Computed values

At the r²SCAN level, LiTlSeO4 (P63) shows an energy above hull of 3 meV/atom, a cohesive energy of 3.74 eV/atom, a density of 5.12 g/cm³ and a formation energy with spin-orbit coupling of -1.207 eV/atom.
According to r²SCAN, Ni (P63/mmc, no. 194) has a plasma frequency of 6.82 eV, a rms Fermi velocity of 3.75 ×10⁵ m/s, a resistivity times mean free path of 5.51 ×10⁻¹⁶ Ω m², a lowest plasma frequency of 6.43 eV, a highest plasma frequency of 7.00 eV and a resistivity times mean free path along best axis of 5.26 ×10⁻¹⁶ Ω m². As measured, Ni (Fm-3m) has a plasma energy of 4.9 eV and a product of resistivity and mean free path of 18.3 10⁻¹⁶ Ω m² (film, 295 K, by Fuchs' model, Fuchs-Sondheimer fit of resistivity against thickness).
According to r2SCAN+rVV10, Cs2NaCl3 (Cmcm, no. 63) has an electron mass (along c) of 0.41 m_e, an electron mass (along a) of 0.46 m_e and an electron mass (along b) of 0.48 m_e.
At the r²SCAN level, double perovskite Ba2CdReO6 shows a field gradient Vzz (O) of 4.16 ×10²¹ V/m², a field gradient's asymmetry (O) of 0.57, a quadrupole coupling size (O) of 2.57 MHz and a highest NQR line (O) of 0.732 MHz.
At the r²SCAN level, Sr2AgSn6 (Amm2, no. 38) shows a states at Fermi level with spin-orbit coupling of 0.37 per eV per atom.
At the r2SCAN+rVV10 with HSE06 band edges level, a tetragonal Bi2O2Te (103)/cubic InP (110) stack shows a valence offset (film less substrate) of 0.397 eV.
At the r²SCAN level, BaIn2Si3O10 (P21/m) (at 300 K) shows a cubic forces at classical thermal displacements percent of harmonic of 13, a four phonon percent of heat carrying phonons scattering of 7 and a tunnelling percent of conductivity of 9.
At the HSE06 level, a (0001) slab of ordered Ga0.25Al1.75O3 (R-3, no. 148) (terminated by GaAl3 over 12 O, from the bulk band edges) shows a surface ionization energy of 7.50 eV.
At the GGA-PBEsol level, a (11-20) slab of PdTe (R3m, no. 160) (22.1 Å slab) shows a density of states within about 0.2 eV of the Fermi level of 0.406 states/eV per atom.
According to r²SCAN, Ba6Fe25S27 (P-4m2, no. 115) has a volume of 19.3 Å³ per atom. In experiments on Ba6Fe25S27 (Pm-3m), the volume is 18.33 Å³/atom (150 K, diffraction).
According to r²SCAN, Sc3RhZn (Cmcm, no. 63) has a resistivity times mean free path along worst axis of 30.4 ×10⁻¹⁶ Ω m².
At the r2SCAN+rVV10 level, the antifluorite Ir2P (111)/X1-La2SiO5 (100) interface shows a shortest distance across of 2.15 Å and an interface dipole of 2.05 eV.
At the r2SCAN+rVV10 level, BiPt4Te8 (R-3m, no. 166) shows a mean Bader basin volume (Bi) of 30.1 Å³, a mean Bader basin volume (Pt) of 21.0 Å³ and a mean Bader basin volume (Te) of 34.4 Å³.
At the GGA-PBEsol level, RbMgCuTe2 (I-4m2, no. 119) shows a calculated smallest direct gap of 1.615 eV.
At the r2SCAN+SOC level, Ta2Ti4C3N3 (P3m1, no. 156) shows a formation energy of -1.22 eV per atom.
At the HSE06 level, KYS2 (P-3m1, no. 164) shows a volume of 26.2 Å³ per atom. Experimentally, KYS2 (R-3m) has a volume of 25.54 Å³/atom (293 K, diffraction).
According to r²SCAN, MgBeSe2 (Cm, no. 8) (evaluated at temperature T = 600 K) has a frequency below which heat is carried in 100 nm grains (50%) of 75 cm-1 and a frequency below which heat is carried in 100 nm grains (90%) of 148 cm-1.
At the r2SCAN with HSE06 band edges level, Eu on Bi's site in BiGaTeO6 (P312) (remark: further charges may be stable; Its formation energy is below zero at every Fermi level, so either the crystal takes up this defect in bulk, or a competing phase that would limit it isn't listed) shows a transition level above valence band (0/-1) of 2.37 eV, a transition level below conduction band (0/-1) of 1.21 eV, a transition level above valence band (-1/-3) of 2.92 eV and a transition level below conduction band (-1/-3) of 0.67 eV.
At the r2SCAN+SOC level, Y2GeNbN5 (Cmc21) (remark: The undoped crystal's own electrons and holes change the coefficient by 10 μV/K or more up to 10¹⁸ per cm³ at 600 K and up to 10¹⁹ at 900 K, and the second set's often at heavier doping and lower temperature too. Those values, of which some even have their sign reversed, hang on the gap, and on giving electrons and holes the same relaxation time. r2SCAN usually makes a gap too narrow. HSE06 gives these bands a gap of 1.09 eV) shows a undoped conductivity over relaxation time (300 K) of 1.5e-05 ×10¹⁸ per Ω m s, a undoped conductivity over relaxation time (600 K) of 0.014 ×10¹⁸ per Ω m s and a undoped conductivity over relaxation time (900 K) of 0.18 ×10¹⁸ per Ω m s.
According to r²SCAN, ordered In0.8Ga0.2Sb (Imm2, no. 44) (+1.2% biaxial strain parallel to (001)) has a lowest optical phonon at the zone centre (negative if imaginary) of 38.75 cm⁻¹.
At the r²SCAN level, YPtIn (P-62m, no. 189) (remark: without LO-TO splitting) shows a highest zone-center phonon frequency of 177 cm⁻¹.
According to r2SCAN with HSE06 band edges, As on S's site in Li4P2S6 (P-3m1) (site 6i at 0.23 0.77 0.24) has a transition level above valence band (+3/+2) of 0.23 eV, a transition level below conduction band (+3/+2) of 3.49 eV, a transition level above valence band (+2/+1) of 0.48 eV, a transition level below conduction band (+2/+1) of 3.24 eV, a transition level above valence band (+1/0) of 1.28 eV and a transition level below conduction band (+1/0) of 2.45 eV.
According to r2SCAN+rVV10, TlCdBrCl2 (Cmcm, no. 63) has a mean Bader charge (Tl) of 0.75 e, a mean Bader charge (Cd) of 1.14 e, a mean Bader charge (Br) of -0.61 e and a mean Bader charge (Cl) of -0.64 e.
At the r²SCAN level, a F–O defect pair (F_{O}–O_{i}) in ferroelectric orthorhombic HfO2 (remark: the host may rearrange around F_O–O_i(+1)) shows a binding energy (positive if they attract) (F_O(+1) + O_i(0) → F_O–O_i(+1)) of 0.15 eV.